Calculated properties

GaPt$_{6}$Sb (space group Fm-3m)
functional: SG4
bulk elastic modulus: 242 GPa

UBC (space group Cmcm)
functional: r2SCAN
a-axis lattice constant: 3.619 Å
unit-cell parameter b: 11.91 Å
cell length c: 3.291 Å
ρ: 12.21 g/cm3
mean NN distance: 1.828 Å
minimum first-shell distance around B: 1.575 Å
expt.: a = 3.593, b = 11.989, c = 3.347 Å (295 K, on the paper's own axes)

BiLuO$_{3}$ (space group Pnma), zirconium substitutional on lutetium (Zr$_{Lu}$), optimal growth conditions for forming the defect
functional: r2SCAN with HSE06 band edges
formation energy at the VBM for charge state +1: -1.46 eV
formation energy at the VBM for charge state 0: 1.59 eV
formation energy at the VBM for charge state -1: 4.12 eV

ordered Hf$_{0.5}$Zr$_{1.5}$MoSi$_{2}$ (space group Amm2), +2% (001) biaxial strain
functional: r2SCAN
volume: 17.5 Å^3/atom

Cu$_{2}$Mg$_{5}$La (space group Immm)
functional: r2SCAN
plasma energy: 5.08 eV
Fermi velocity v$_{F}$ (rms): 6.14 ×10⁵ m/s
interconnect figure of merit ρλ: 12.6 ×10⁻¹⁶ Ω m²
ω$_{p}$,min: 4.35 eV
maximum plasma frequency: 5.71 eV
resistivity scaling figure of merit ρλ for the best axis: 9.70 ×10⁻¹⁶ Ω m²

SrMoF7 (space group P21)
functional: r2SCAN+U
E$_{form}$: -3.22 eV atom⁻¹

Sn2As3P (space group Imm2), temperature: 900, bands: hse06, carriers: holes, doping: 19
functional: strained cells' stresses (r2SCAN+rVV10)
longitudinal elastic constant c$_{l}$ (input to AMSET): 63 GPa

MgPdPt2O6 (space group Cmmm), Li on Mg's site, in equilibrium with the phases into which the crystal would decompose
functional: r2SCAN with HSE06 band edges
defect formation enthalpy with the Fermi energy at midgap: 0.69 eV

Al$_{2}$LiSbTe$_{2}$ (space group I-4m2), (001)-oriented surface
functional: r2SCAN+rVV10
surface semi-local DFT ionization potential (IP): 3.96 eV
surface semilocal EA: 2.25 eV

AgFr$_{2}$Br$_{5}$ (space group I4mm)
functional: r2SCAN+rVV10
theoretical bandgap energy: 0.58 eV

IrMgNaO$_{4}$ (space group Imma)
functional: r2SCAN
sodium electric field gradient (V$_{zz}$): 0.44 ×10²¹ V/m²
electric field gradient asymmetry η at the sodium nucleus: 0.75
magnitude of the Na quadrupole coupling constant: 1.11 MHz
maximum sodium nuclear quadrupole resonance (NQR) frequency: 0.605 MHz
magnesium electric field gradient (V$_{zz}$): -1.39 ×10²¹ V/m²
electric field gradient asymmetry η at the magnesium nucleus: 0.46

a-Fe$_{0.59}$Ta$_{0.11}$Zr$_{0.06}$B$_{0.24}$
functional: r2SCAN
remark: a learned potential made the glass
mass density: 8.777 g/cm3
average number of nearest neighbors per atom: 11.9
avg. bond length: 2.535 Å
per-atom formation energy: -0.0383 eV atom⁻¹

ZnIrSc (space group Cmcm)
functional: r2SCAN
wavelength at the reflectance minimum: 440 nm
reflectance at the local minimum of the reflection spectrum: 39 %

rock-salt TlCl (space group Fm-3m), -1% (110) biaxial strain
functional: HSE06
remark: without LO-TO splitting
maximum zone-center phonon frequency (no LO-TO splitting): 71 cm^-1
expt.: unstrained TlCl (CsCl type, Pm-3m): zone-centre TO phonon 7.5 meV (4 K)

Au$_{3}$Na$_{2}$KSbAs (space group R3m)
functional: r2SCAN
volume: 25.3 Å^3/atom

Fe$_{3}$Zr$_{2}$Si (space group P6$_{3}$/mmc)
functional: r2SCAN+DMFT at 600 K with a fixed double counting, paramagnetic
E$_{g}$ (DMFT, paramagnetic): 0.0 eV

NiY$_{2}$B$_{4}$O$_{10}$ (space group P2$_{1}$/c)
functional: r2SCAN+U
energy above the convex hull: 0.0 meV per atom
ρ: 4.77 g/cm3

ordered SnS$_{0.25}$Se$_{1.75}$ (space group P3m1)
functional: r2SCAN+D3(BJ)
wavenumber of the lowest-lying optical phonon at the Brillouin zone centre (negative if imaginary): 15.43 cm^-1

Al$_{2}$H$_{3}$P$_{3}$O$_{9}$ (space group P6$_{3}$/m), T = 600 K
functional: r2SCAN
median heat-carrier MFP: 15 nm
median phonon group velocity (heat-carrying modes): 3.5 km s⁻¹
median lifetime of heat-carrying phonons: 3.8 ps

UKO$_{3}$I (space group P2$_{1}$/m)
functional: r2SCAN
E$_{form}$: -2.74 eV atom⁻¹

PuNaCs$_{2}$Cl$_{6}$ (space group I4/m)
functional: r2SCAN+rVV10
Pu local moment: 4.68 Bohr magnetons

C$_{10}$H$_{14}$ClN$_{5}$O$_{4}$ (space group P2$_{1}$/m)
functional: r2SCAN + spin-orbit coupling
spin-orbit-induced spin splitting in the valence band: 0.00 meV
valence-band spin-splitting coefficient α: 0.00 eV Å
CB spin splitting: 0.00 meV
spin-splitting coefficient α$_{CB}$: 0.00 eV Å

Ru2HfSi (space group P4/mmm)
functional: LDA
remark: doubtful: the cell and its end members may not have kept one structure
mixing energy relative to RuSi and RuHf in the Pm-3m structure: -21.51 meV per atom

melt-quenched amorphous HfAlSiO$_{x}$N$_{y}$ (Hf:Al:Si = 48:36:16, O:N = 89:11)
functional: r2SCAN with HSE06's shift
remark: a learned potential made the glass
theoretical optical band gap (Tauc): 4.907 eV
refractive index n at λ = 633 nm: 1.946

MnCu5Sb (space group P4/mmm)
functional: LDA
volume: 13.6 Å^3/atom

Sc3CoIr2 (space group P-3m1)
functional: r2SCAN
average partial charge on scandium by Bader partitioning: 1.57 e
average partial charge on cobalt by Bader partitioning: -0.75 e
average partial charge on iridium by Bader partitioning: -1.98 e

HfNi5 (space group Cmmm)
functional: HSE12s
volume: 11.8 Å^3/atom

NbHf$_{2}$ScO$_{8}$ (space group C2), fluorine substitutional on oxygen (F$_{O}$) (4-fold site), site fraction 1/16
functional: LDA
remark: doubtful: it includes the strain energy of another functional's geometry
ΔE$_{sub}$: 0.25 eV

Ni9Zn2Sb (space group P4/mmm)
functional: r2SCAN
antimony 5p occupation number per atom: 3.5
DOS-weighted average of E − E$_{F}$ over occupied Sb 5p states: -5.36 eV

Ru2Sb2O7 (space group Fd-3m)
functional: r2SCAN
oxygen 2p occupation number per atom: 4.9
DOS-weighted average of E − E$_{VBM}$ over occupied O 2p states: -4.97 eV

Ta5B6 (space group Cmmm), dilute N solute on B's site
functional: r2SCAN
ΔH$_{soln}$ (at solute saturation): 3.48 eV
volume change ΔV: 2.9 Å³ per solute atom

GaSiPS (space group P3m1)
functional: r2SCAN+rVV10
remark: without LO-TO splitting
maximum zone-center phonon frequency (no LO-TO splitting): 494 cm^-1